r²SCAN predicts that Sr₅B₄TeO₁₄ in P4/mnc has a pressure coefficient of the band gap dE_g/dP of 30.6 meV/GPa, a theoretical volumetric deformation potential of the energy gap of -2.65 eV, a theoretical a_V (lowest direct gap) of -3.05 eV and a bulk modulus of elasticity of 86.5 GPa.
r2SCAN+rVV10 predicts that InSbS in C2/m has a pressure coefficient of the band gap dE_g/dP of -93.4 meV/GPa, a theoretical volumetric deformation potential of the energy gap of 1.68 eV, a theoretical a_V (lowest direct gap) of 3.49 eV and a bulk modulus of elasticity of 18.0 GPa.
r2SCAN+rVV10 gives monoclinic InSe a pressure coefficient of the band gap dE_g/dP of -276 meV/GPa, a theoretical volumetric deformation potential of the energy gap of 5.59 eV, a theoretical a_V (lowest direct gap) of 2.93 eV and a bulk modulus of elasticity of 20.2 GPa. As measured, it has a bulk modulus of 44 GPa (equation-of-state fit).
r²SCAN predicts that Ba₂CaZn₃F₁₂ in R3̄m has a pressure coefficient of the band gap dE_g/dP of 56.1 meV/GPa, a theoretical volumetric deformation potential of the energy gap of -4.02 eV, a theoretical a_V (lowest direct gap) of -4.02 eV and a bulk modulus of elasticity of 71.7 GPa.